In the gas phase, Hf has an electron affinity of 0.18 eV as a free atom. What is the electron affinity of Al? It is 0.43 eV. The element Na has an electron affinity of 0.55 eV. For Pt, the electron affinity is 2.13 eV. What is the electron affinity of Ni? It is 1.16 eV. For Sb, the electron affinity is 1.05 eV.